Calculated properties

At the r2SCAN+rVV10 level, YbCrSb (space group P4/nmm) shows a formation energy of -0.69 eV per atom. According to HISS, KRb2TlCl6 (space group R-3) has a lowest optical phonon at the zone centre (negative if imaginary) of 40.85 cm⁻¹. At the r2SCAN+U level, MnTa3(PO4)6 (space group P1) shows a bulk modulus of 62 GPa. At the DFT (r2SCAN) level, cementite-type Pd3P shows a field gradient Vzz (P) of -1.70 ×10²¹ V/m² and a field gradient's asymmetry (P) of 0.29. At the WC level, TaSn (space group I4/mmm) (on the lattice of VSn) shows a density of states within about 0.2 eV of the Fermi level of 0.800 states/eV per atom and a mean Fermi velocity of 3.951 10⁵ m/s. At the Tersoff (force field) level, wurtzite GaN (space group P63mc) (-1% biaxial strain in the (10-10) plane) shows a volume of 11.2 Å³ per atom. In experiments on unstrained GaN (P63mc), the volume is 11.52 Å³/atom (diffraction). According to DFT (r2SCAN), CuV2O6 (space group P-1) (-1% [001] uniaxial strain) has a net magnetic moment of 0.11 μB per atom. At the r2SCAN with HSE06 band edges level, Ti_Al in α-quartz-type AlPO4 shows a zero phonon line (hole capture at charge 0) of 4.36 eV, a relaxation energy (hole capture at charge 0) of 1.33 eV, a mean phonon energy (hole capture at charge 0) of 105 meV, a lower bound on the Huang Rhys factor (hole capture at charge 0) of 12.7, a classical barrier to nonradiative capture (hole capture at charge 0) of 1.72 eV and an emission peak if radiative (hole capture at charge 0) of 3.03 eV. At the r2SCAN+rVV10 level, BaLaMnSe4 (space group Cmcm) shows an electrons per atom (filled shells, Ba 5p) of 6.0, a band centre from the Fermi level (filled shells, Ba 5p) of -12.74 eV, an electrons per atom (filled shells, La 5d) of 1.7, an electrons per atom (filled shells, La 4f) of 0.2, a band centre from the Fermi level (filled shells, La 4f) of -1.65 eV and an electrons per atom (filled shells, Mn 3d) of 5.3. At the DFT (r2SCAN) level, LiNbO2 (space group R3m) (calculated at 300 K) shows a median speed (heat carriers along the best direction) of 4.4 km/s and a median lifetime (heat carriers along the best direction) of 4.7 ps. At the DFT (r2SCAN) level, TiTaNb2Mo (space group P21/m) shows a width of hyperbolic range of 0.00 eV and a mean interband ε2 from 800 to 2500 nm of 59. According to DFT (r2SCAN), MgSc5N6 (space group C2/m) has a mean Bader basin volume (Mg) of 4.9 Å³, a mean Bader basin volume (Sc) of 8.6 Å³ and a mean Bader basin volume (N) of 14.6 Å³. At the HSE06 + SOC level, a Cd0.5625Zn0.4375Se/Cd0.375Mg0.625S0.125Se0.6875Te0.1875 heterostructure on InP(001) shows an electron barrier from the first layer into the second of 0.473 eV, a hole barrier from the first layer into the second of 0.0334 eV, a calculated first layer's gap of 1.68 eV and a calculated second layer's gap of 2.19 eV. According to DFT (r2SCAN), LaAu3In (space group Cmcm) has an elastic constant (C11) of 79.8 GPa, an elastic constant (C12) of 55.5 GPa, an elastic constant (C13) of 75.6 GPa, an elastic constant (C22) of 157 GPa, an elastic constant (C23) of 97.2 GPa and an elastic constant (C33) of 127 GPa. According to DFT (r2SCAN), SnPb5Si2 (space group I-4) has a density of 7.239 g/cm³, a mean distance to the nearest neighbour of 2.767 Å, a lattice constant a of 6.547 Å, a lattice constant c of 12.96 Å and a mean distance from the Pb site to its 4 nearest neighbours of 2.861 Å. At the perturbation theory (r2SCAN) level, Co3IrGe3Sb6Te3 (space group R-3) (temperature: 300, bands: hse06, carriers: electrons, doping: 19) shows an electronic permittivity, as AMSET was given it of 23.3. According to DFT (r2SCAN), BaMoRuP2 (space group I-4m2) has a states at the Fermi level per eV per atom of its element (Ba 5d) of 0.15, a states at the Fermi level per eV per atom of its element (Mo 4d) of 1.45, a states at the Fermi level per eV per atom of its element (Ru 4d) of 0.96 and a states at the Fermi level per eV per atom of its element (P 3p) of 0.13. At the DFT (r2SCAN) level, Li4Ge3SiO10 (space group P1) shows a mean Bader basin volume (Li) of 3.1 Å³, a mean Bader basin volume (Ge) of 8.0 Å³, a mean Bader basin volume (Si) of 2.9 Å³ and a mean Bader basin volume (O) of 18.0 Å³. At the DFT (r2SCAN) level, ZnAl (space group P4/nmm) shows a calculated band gap of 0.00 eV. At the DFT (r2SCAN) level, FeNi5Cu2 (space group I4/mmm) shows a formation energy of -0.03 eV per atom. At the MACE-MPA-0 (machine-learned potential) level, tetragonal SnTiO3 (remark: doubtful: it relaxed to a cell whose proportions differ from the given one's by over 8%) shows a volume of 14.7 Å³ per atom. According to DFT (r2SCAN), K2AgInF6 (space group R-3) has an energy above hull of 14 meV/atom, a cohesive energy of 3.83 eV/atom and a density of 4.14 g/cm³. According to DFT (r2SCAN), Li2Pd2Cd2InSn (space group P-4m2) has a plasma frequency of 6.75 eV, a rms Fermi velocity of 10.8 ×10⁵ m/s, a resistivity times mean free path of 11.8 ×10⁻¹⁶ Ω m², a lowest plasma frequency of 6.28 eV, a highest plasma frequency of 6.97 eV and a resistivity times mean free path along best axis of 11.1 ×10⁻¹⁶ Ω m². According to optB88-vdW, MgZn3SSe3 (space group P3m1) has a formation energy of -0.92 eV per atom. At the r2SCAN shifted to the HSE06 gap level, AgP2 (space group P21/c) shows a refractive index at long wavelengths of 3.41, an electronic permittivity of 11.6, a refractive index at 589 nm of 4.19, a birefringence at long wavelengths of 0.155, a birefringence at 589 nm of 0.124 and an onset of direct absorption at 1 per μm of 1.67 eV. According to DFT (r2SCAN), KGdP2O7·2H2O (space group P21/c) has an energy above hull of 21 meV/atom, a cohesive energy of 4.97 eV/atom and a density of 3.24 g/cm³. At the DFT (r2SCAN) level, YZr11 (space group P6/mmm) shows a shear modulus of 33.5 GPa, a Young's modulus of 88.6 GPa, a Poisson ratio of 0.32, a density of 6.28 g/cm³, a hydrostatic bulk modulus of 82.9 GPa and a universal anisotropy index of 0.48. At the DFT (PBEsol) level, V6CuTeSe (space group P-6) shows a volume of 14.3 Å³ per atom. According to DFT (r2SCAN), Fe5Ga3 (space group Cmmm) has an interband ε2 (0.5 eV) of 75, an interband ε2 (0.75 eV) of 42, an interband ε2 (1 eV) of 31, an interband ε2 (1.25 eV) of 24, an interband ε2 (1.5 eV) of 21 and an interband ε2 (2 eV) of 18. At the DFT (r2SCAN) level, TiPdPt (space group Pnma) shows a plasma frequency of 2.57 eV, a rms Fermi velocity of 2.62 ×10⁵ m/s, a resistivity times mean free path of 21.8 ×10⁻¹⁶ Ω m², a lowest plasma frequency of 2.10 eV, a highest plasma frequency of 3.01 eV and a resistivity times mean free path along best axis of 15.1 ×10⁻¹⁶ Ω m². At the r2SCAN+rVV10 level, β-BaO2H2(001) covered by B3 BeTe(111)B shows a work of separation of 1.41 J/m², a shortest distance across of 1.45 Å and an interface dipole of 2.92 eV. At the r2SCAN+SOC level, Ta_Ti (site 2 of 2) in Zr2Ti3VC6 (space group P4/mmm) (1 in every 12 substituted) shows a density of states within about 0.4 eV of the Fermi level of 0.269 states/eV per atom.